First-principles data

* hafnium gallium antimonide Hf<sub>10</sub>Ga<sub>3</sub>Sb<sub>3</sub> (P-62m): r²SCAN unscreened Drude plasma frequency ħω_p 2.66 eV, lowest unscreened intraband plasma energy over electric-field directions 2.25 eV, lowest plasmon frequency 18.09 eV, solar absorptance at zero transmittance 47 %, daylight transmittance of a 10 nm film 23 %, hyperbolic window width 0.00 eV
* indium chromium vanadium fluoride InCrVF<sub>6</sub> (P312): r2SCAN+U shifted to the HSE06 gap long-wavelength index of refraction 1.66, ε<sub>∞</sub> 2.76, RI at 589 nm 1.74, optical anisotropy Δn in the long-wavelength limit 0.044, birefringence value (Δn) at λ = 589 nm 0.093, direct absorption edge (α = 1 μm⁻¹) 2.48 eV
* C14H16CdN2O6 (P21/c): r2SCAN+rVV10 mean atomic volume 9.3 Å^3/atom
* La<sub>3</sub>As<sub>2</sub>S (Immm): HISS lowest ω<sub>opt</sub>(Γ) (< 0 if imaginary) 97.70 cm-1
* BaLaPd2Ga2 (P-3m1): r²SCAN imaginary part of the interband dielectric function at 3 eV 8.1, imaginary part of the interband dielectric function at 5 eV 3.7
* HfB<sub>2</sub>/SiGe(001) Schottky junction: r2SCAN with HSE06 band edges (remark: this method failed its lab check) n-SBH 0.66 eV, p-SBH 0.37 eV
* Ca<sub>3</sub>Pd<sub>6</sub>In<sub>2</sub> intermetallic (Im-3m): r²SCAN imaginary part of the interband dielectric function at 0.5 eV 75, imaginary part of the interband dielectric function at 0.75 eV 35, imaginary part of the interband dielectric function at 1 eV 20, imaginary part of the interband dielectric function at 1.25 eV 25, imaginary part of the interband dielectric function at 1.5 eV 20, imaginary part of the interband dielectric function at 2 eV 16
* Y<sub>3</sub>ZnGa<sub>2</sub> intermetallic (I4/mmm), (001)-plane biaxial strain: +3%: SevenNet-0 (machine-learned potential) mean atomic volume 23.6 Å^3/atom
* iron(II) sulfide (P4/nmm), under uniaxial strain of +2% in the [100] direction: r2SCAN-L electronic DOS in a window of about ±0.2 eV centered on the Fermi energy 0.483 states/eV per atom, ⟨v<sub>F</sub>⟩ 3.275 10⁵ m/s
* InGa<sub>2</sub>Sn<sub>2</sub> intermetallic (P4/mbm): r²SCAN imaginary part of the interband dielectric function at 0.5 eV 208, imaginary part of the interband dielectric function at 0.75 eV 113, imaginary part of the interband dielectric function at 1 eV 68, imaginary part of the interband dielectric function at 1.25 eV 60, imaginary part of the interband dielectric function at 1.5 eV 51, imaginary part of the interband dielectric function at 2 eV 24
* Ba<sub>2</sub>Ga<sub>3</sub>Bi<sub>2</sub> intermetallic (C2/m): r2SCAN+rVV10 G 16.9 GPa, Young's modulus 43.4 GPa, Poisson ratio (ν) 0.29, density 6.88 g/cm³, inverse volume compressibility 33.8 GPa, Ranganathan–Ostoja-Starzewski anisotropy index 1.4
* lithium neptunium titanium selenide Li<sub>3</sub>NpTi<sub>2</sub>Se<sub>6</sub> (C2/m): r²SCAN net magnetic moment μ 0.50 μB per atom
* C<sub>2</sub>H<sub>18</sub>CoN<sub>2</sub>O<sub>12</sub>S<sub>2</sub> (P-1): r2SCAN+U+rVV10 electron DOS mass m<sub>de</sub> 20 m_e, effective density of states in the conduction band at 300 K 2.3e+21 cm⁻³, gap to the next-higher conduction band in the same spin channel 1.04 eV, E<sub>CBM</sub>(opposite spin) − E<sub>CBM</sub> 1.35 eV, hole mass 22 m_e, hole density-of-states effective mass 10 m_e
* LaNi4Si2 (I4/mcm), (101) surface, 10.3 Å film: LDA (remark: doubtful: it includes the strain energy of another functional's geometry) specific surface energy 2.03 J/m2
* C2H2BrN3 (Pbca): r2SCAN+rVV10 V<sub>zz</sub> at the Br nucleus 79.7 ×10²¹ V/m², Br quadrupolar asymmetry parameter η<sub>Q</sub> 0.06, magnitude of the Br quadrupole coupling constant 595 MHz, highest nuclear quadrupole resonance frequency of bromine 298 MHz
* BiCuC<sub>2</sub>O<sub>6</sub> (P2<sub>1</sub>2<sub>1</sub>2<sub>1</sub>): r2SCAN+rVV10 E<sub>f</sub> -1.26 eV/atom
* YHf<sub>2</sub>Ga<sub>4</sub> intermetallic (I4/mmm): r²SCAN electronic DOS at the Fermi energy 0.57 per eV per atom
* strontium bismuth oxide Sr<sub>4</sub>Bi<sub>2</sub>O (I4mm), (100) face, film 9.9 angstroms in thickness: r²SCAN calculated direct band gap 0.366 eV
* Y<sub>3</sub>Bi intermetallic (P4<sub>2</sub>/n): r2SCAN+rVV10 number of electrons outside the atoms per formula unit 0.03
* Ra<sub>2</sub>NaO<sub>6</sub>I (Fm-3m): r2SCAN+D3(BJ) (remark: without LO-TO splitting) maximum zone-center phonon frequency (no LO-TO splitting) 702 cm-1
* sodium lithium antimonide NaLi<sub>2</sub>Sb (Fm-3m): r2SCAN+rVV10 compression modulus 32 GPa
* magnesium zinc sulfide MgZn<sub>2</sub>S<sub>3</sub> (Imm2), magnesium-site iron, optimal growth conditions for forming the defect: r2SCAN with HSE06 band edges defect formation energy E^f for a mid-gap Fermi level 0.18 eV
* zinc phosphide (Ia-3): r2SCAN shifted to the HSE06 gap long-wavelength index of refraction 3.32, ε<sub>∞</sub> 11.0, RI at 589 nm 4.09, direct absorption edge (α = 1 μm⁻¹) 2.07 eV, calculated absorption onset relative to the band gap 0.95 eV, direct absorption edge (α = 10 μm⁻¹) 2.38 eV; vs experimental value: Zn3P2 (P42/nmc): refractive index = 3.3 (near-infrared optical measurement)
* CuHf2B2 (Cmmm, No. 65): r²SCAN magnitude of the Cu quadrupole coupling constant 18.9 MHz, highest nuclear quadrupole resonance frequency of copper 9.50 MHz, V<sub>zz</sub> at the B nucleus 0.47 ×10²¹ V/m², B quadrupolar asymmetry parameter η<sub>Q</sub> 0.02, magnitude of the B quadrupole coupling constant 0.461 MHz, highest nuclear quadrupole resonance frequency of boron 0.230 MHz